[PET-OMat-S (machine-learned potential)] hexagonal Zn3InAl (P6_3mc): elastic constant C44 = 8.39 GPa, Poisson's ratio (Hill average) = 0.399, longitudinal speed of sound in a polycrystal = 3.376 km/s, transverse speed of sound in a polycrystal = 1.385 km/s, elastic Debye temperature = 177.4 K
[PET-MAD-S 1.6 (machine-learned potential)] tetragonal MgZn4O5 (I-4m2): elastic constant C44 = 69.61 GPa, Poisson's ratio (Hill average) = 0.366, longitudinal speed of sound in a polycrystal = 6.186 km/s, transverse speed of sound in a polycrystal = 2.844 km/s, elastic Debye temperature = 419.0 K
[PET-OMat-S (machine-learned potential)] tetragonal NiIn4 (I4_1/a): elastic constant C44 = 14.84 GPa, Poisson's ratio (Hill average) = 0.340, longitudinal speed of sound in a polycrystal = 3.147 km/s, transverse speed of sound in a polycrystal = 1.550 km/s, elastic Debye temperature = 181.4 K
[PET-OMat-S (machine-learned potential)] rhombohedral HgIn4P4Se (R3m): elastic constant C44 = 22.11 GPa, Poisson's ratio (Hill average) = 0.292, longitudinal speed of sound in a polycrystal = 4.130 km/s, transverse speed of sound in a polycrystal = 2.237 km/s, elastic Debye temperature = 247.2 K
[PET-OMat-S (machine-learned potential)] tetragonal W2RuPt (P4/mmm): elastic constant C44 = 189.8 GPa, Poisson's ratio (Hill average) = 0.272, longitudinal speed of sound in a polycrystal = 5.258 km/s, transverse speed of sound in a polycrystal = 2.944 km/s, elastic Debye temperature = 393.7 K
[PET-OMAD-S (machine-learned potential)] tetragonal TaAl3 (P4/mmm): elastic constant C44 = 26.95 GPa, Poisson's ratio (Hill average) = 0.340, longitudinal speed of sound in a polycrystal = 4.883 km/s, transverse speed of sound in a polycrystal = 2.403 km/s, elastic Debye temperature = 316.7 K
[PET-OMat-S (machine-learned potential)] trigonal Sn3Ge2Si (P3m1): elastic constant C44 = 26.60 GPa, Poisson's ratio (Hill average) = 0.238, Vickers hardness (empirical estimate) = 4.483 GPa, longitudinal speed of sound in a polycrystal = 4.159 km/s, transverse speed of sound in a polycrystal = 2.437 km/s, elastic Debye temperature = 260.9 K
[PET-MAD-S 1.6+D3(BJ) (machine-learned potential)] trigonal CsK2I3 (P-3m1): elastic constant C44 = 11.36 GPa, Poisson's ratio (Hill average) = 0.275, longitudinal speed of sound in a polycrystal = 2.425 km/s, transverse speed of sound in a polycrystal = 1.351 km/s, elastic Debye temperature = 124.2 K
[PBEsol] hexagonal NaZnSb (P-6m2): elastic constant C44 = 1.42 GPa, Poisson's ratio (Hill average) = 0.330
[PET-OMat-S+D3(BJ) (machine-learned potential)] BiInS3 (R3m): elastic constant C44 = 13.33 GPa, Poisson's ratio (Hill average) = 0.319
[MACE-MPA-0+D3(BJ) (machine-learned potential)] rhombohedral BaLa2TiO6 (R3): elastic constant C44 = 29.68 GPa, Poisson's ratio (Hill average) = 0.345, longitudinal speed of sound in a polycrystal = 5.077 km/s, transverse speed of sound in a polycrystal = 2.469 km/s, elastic Debye temperature = 326.6 K
[PET-OMat-S (machine-learned potential)] rhombohedral CoCN2 (R-3m): elastic constant C44 = 32.99 GPa, highest zone-centre vibration of the computed cell = 1910 cm⁻¹, Poisson's ratio (Hill average) = 0.349, longitudinal speed of sound in a polycrystal = 7.016 km/s, transverse speed of sound in a polycrystal = 3.376 km/s, elastic Debye temperature = 541.3 K
[r2SCAN] cubic MgYAg2 (Fm-3m): elastic constant C44 = 20.12 GPa, Poisson's ratio (Hill average) = 0.382, longitudinal speed of sound in a polycrystal = 3.854 km/s, transverse speed of sound in a polycrystal = 1.684 km/s, elastic Debye temperature = 205.0 K
[PET-OMAD-S (machine-learned potential)] tetragonal BaAl2AgSi (I4mm): elastic constant C44 = 55.18 GPa, Poisson's ratio (Hill average) = 0.238, longitudinal speed of sound in a polycrystal = 4.778 km/s, transverse speed of sound in a polycrystal = 2.802 km/s, elastic Debye temperature = 332.2 K
[PET-OMAD-S (machine-learned potential)] tetragonal TiMoRu6 (P4/mmm): elastic constant C44 = 152.5 GPa, Poisson's ratio (Hill average) = 0.308, longitudinal speed of sound in a polycrystal = 6.181 km/s, transverse speed of sound in a polycrystal = 3.253 km/s, elastic Debye temperature = 451.6 K
[PET-OMat-S (machine-learned potential)] tetragonal V2MnPd9 (P4/mmm), in the unit cell of Nb2MnPd9: elastic constant C44 = 79.62 GPa, Poisson's ratio (Hill average) = 0.291, longitudinal speed of sound in a polycrystal = 4.607 km/s, transverse speed of sound in a polycrystal = 2.502 km/s, elastic Debye temperature = 333.0 K
[MACE-MPA-0 (machine-learned potential)] trigonal CsMnVCl6 (P312): elastic constant C44 = 4.01 GPa, Poisson's ratio (Hill average) = 0.317, longitudinal speed of sound in a polycrystal = 3.167 km/s, transverse speed of sound in a polycrystal = 1.638 km/s, elastic Debye temperature = 171.1 K
[LDA] tetragonal Rb2MnI4 (I4/mmm) (remark: not the ground state): elastic constant C44 = 2.02 GPa, largest spin moment on one atom = 4.145 μB, Poisson's ratio (Hill average) = 0.360, longitudinal speed of sound in a polycrystal = 2.367 km/s, transverse speed of sound in a polycrystal = 1.107 km/s, elastic Debye temperature = 109.7 K
[PET-OMat-S (machine-learned potential)] hexagonal LaHgGa (P6_3/mmc): elastic constant C44 = 32.93 GPa, Poisson's ratio (Hill average) = 0.272, longitudinal speed of sound in a polycrystal = 3.278 km/s, transverse speed of sound in a polycrystal = 1.836 km/s, elastic Debye temperature = 206.2 K
[MACE-MPA-0 (machine-learned potential)] tetragonal Ca3ZnO4 (I4/mmm): elastic constant C44 = 70.95 GPa, Poisson's ratio (Hill average) = 0.244, longitudinal speed of sound in a polycrystal = 7.106 km/s, transverse speed of sound in a polycrystal = 4.133 km/s, elastic Debye temperature = 578.9 K
[PET-OMat-S (machine-learned potential)] Ta7Ru (I4/mmm): elastic constant C44 = 57.21 GPa, Poisson's ratio (Hill average) = 0.368, longitudinal speed of sound in a polycrystal = 4.176 km/s, transverse speed of sound in a polycrystal = 1.907 km/s, elastic Debye temperature = 246.0 K
[PET-OMAD-S (machine-learned potential)] trigonal BaMg2SbBi (P3m1): elastic constant C44 = 25.14 GPa, Poisson's ratio (Hill average) = 0.245, longitudinal speed of sound in a polycrystal = 3.504 km/s, transverse speed of sound in a polycrystal = 2.035 km/s, elastic Debye temperature = 210.8 K
[PET-OMAD-S (machine-learned potential)] TiV2SiC4 (P3m1): elastic constant C44 = 49.36 GPa, Poisson's ratio (Hill average) = 0.345, longitudinal speed of sound in a polycrystal = 8.313 km/s, transverse speed of sound in a polycrystal = 4.042 km/s, elastic Debye temperature = 600.6 K
[PET-OMat-S (machine-learned potential)] tetragonal Ti4WCu3 (P4/mmm): elastic constant C44 = 55.21 GPa, Poisson's ratio (Hill average) = 0.360, longitudinal speed of sound in a polycrystal = 4.838 km/s, transverse speed of sound in a polycrystal = 2.264 km/s, elastic Debye temperature = 307.6 K
[MACE-MPA-0 (machine-learned potential)] tetragonal RhBi4 (P4/nbm): elastic constant C44 = 5.29 GPa, Poisson's ratio (Hill average) = 0.380, longitudinal speed of sound in a polycrystal = 2.612 km/s, transverse speed of sound in a polycrystal = 1.150 km/s, elastic Debye temperature = 127.1 K
[PET-OMat-S (machine-learned potential)] tetragonal RhNi6Cu (P4/mmm): elastic constant C44 = 125.2 GPa, Poisson's ratio (Hill average) = 0.306, longitudinal speed of sound in a polycrystal = 5.724 km/s, transverse speed of sound in a polycrystal = 3.028 km/s, elastic Debye temperature = 448.1 K
[PET-MAD-S 1.6 (machine-learned potential)] rhombohedral SbInF6 (R-3): elastic constant C44 = 31.40 GPa, Poisson's ratio (Hill average) = 0.092, longitudinal speed of sound in a polycrystal = 2.830 km/s, transverse speed of sound in a polycrystal = 1.897 km/s, elastic Debye temperature = 245.3 K
[PET-OMAD-S (machine-learned potential)] NaAlSi (P4/nmm): elastic constant C44 = 20.11 GPa, Poisson's ratio (Hill average) = 0.264, longitudinal speed of sound in a polycrystal = 5.655 km/s, transverse speed of sound in a polycrystal = 3.202 km/s, elastic Debye temperature = 387.1 K; vs experimental value: Debye temperature 385 K (tetragonal anti-PbFCl type, calorimetric, low-temperature heat capacity)
[PBEsol] cubic Cu2As (Fm-3m): elastic constant C44 = 35.99 GPa, Poisson's ratio (Hill average) = 0.394, longitudinal speed of sound in a polycrystal = 4.460 km/s, transverse speed of sound in a polycrystal = 1.862 km/s, elastic Debye temperature = 255.0 K
[PET-OMAD-S (machine-learned potential)] tetragonal MgPt2Al (P4/mmm): elastic constant C44 = 87.18 GPa, Poisson's ratio (Hill average) = 0.308, longitudinal speed of sound in a polycrystal = 4.557 km/s, transverse speed of sound in a polycrystal = 2.400 km/s, elastic Debye temperature = 326.4 K
[SevenNet-0 (machine-learned potential)] hexagonal La2GaAl2Ge (P-6m2): elastic constant C44 = 22.96 GPa, Poisson's ratio (Hill average) = 0.350, longitudinal speed of sound in a polycrystal = 4.142 km/s, transverse speed of sound in a polycrystal = 1.988 km/s, elastic Debye temperature = 230.1 K
[MACE-MPA-0 (machine-learned potential)] tetragonal Sr4MgAg (P4/mmm): elastic constant C44 = 12.21 GPa, Poisson's ratio (Hill average) = 0.256, longitudinal speed of sound in a polycrystal = 3.089 km/s, transverse speed of sound in a polycrystal = 1.770 km/s, elastic Debye temperature = 170.1 K